When BaAg2In [P63/mmc] is calculated with r²SCAN, the optical dielectric constant (real part, 633 nm) is -6.3 and the imaginary part of the relative permittivity at 633 nm is 12.

We ran PBEsol on CuPSe [Pmn21] and found that its lowest optical phonon frequency at Γ (imaginary shown as negative) is 84.12 cm^-1.

We ran r2SCAN+rVV10 on K2HgTiS4 [I-4] and found that its shortest Ti–S bond length is 2.27 Å, its shortest Hg–S bond length is 2.55 Å and its shortest K–S bond length is 3.04 Å.

We ran HSE06 on BiGaTeO6 [P-31c] and found that its calculated energy band gap is 3.6 eV. Experimentally, BiGaTeO6 (P312) has a band gap of 3.49 eV (298 K, UV-vis diffuse reflectance).

When a lead-on-bismuth substitution (Pb_Bi) in Ba2BiInS5 [Cmc21] is calculated with r2SCAN+rVV10 with HSE06 band edges, the unpaired electron number in the q = +1 state is 0.00, the unpaired electron number in the q = 0 state is 1 and the unpaired electron number in the q = -1 state is 0.00.

When Cs2CeBi2S6 [C2/m] is calculated with r2SCAN+rVV10, the volume is 32 Å³/atom.

When CsIr(PO4)2 [C2/m] is calculated with r2SCAN shifted to the HSE06 gap, the n∞ is 2.27, the high-frequency dielectric constant ε∞ is 5.14, the index of refraction at 589 nm is 3.00, the static electronic birefringence is 0.511, the Δn at 589 nm is 2.308 and the direct absorption onset at α = 1 μm⁻¹ is 1.55 eV.

When a SmPt4In(111) slab [F-43m] (top layer In, then Pt) is calculated with r²SCAN, the vacuum work function is 4.5 eV.

We ran r²SCAN on YMo(BO3)2 [R-3] and found that its heat of formation is -2.8 eV atom⁻¹.

We ran HSE06 on a sulfur-site vacancy (V_S) in Sc3InS6 [R3] (site 9b, x/a = 0.0, y/b = 0.69, z/c = 0.6) (remark: further charges may be stable) and found that its ε(+2/0) − Ev is 1.77 eV and its Ec − ε(+2/0) is 0.63 eV.

We ran r²SCAN on Li3ZnNb4O12 [P1] and found that its theoretical density is 5.02 g/cm3, its energy relative to the most stable decomposition products is 42 meV/atom, its atomization energy per atom is 5.95 eV atom⁻¹ and its density of states at the Fermi energy is 0.27 per eV per atom.

We ran r2SCAN+rVV10 on a-Si30N25O10H35 (at.%, ρ = 2.206 g/cm³) (remark: a learned potential made the glass) and found that its k_min(300 K) in the Cahill-Pohl model is 1.3 W/(m·K), its Cahill minimum lattice thermal conductivity κ_min at high temperature is 1.6 W/(m·K), its longitudinal wave velocity is 6.69 km s⁻¹ and its transverse speed of sound is 3.73 km s⁻¹.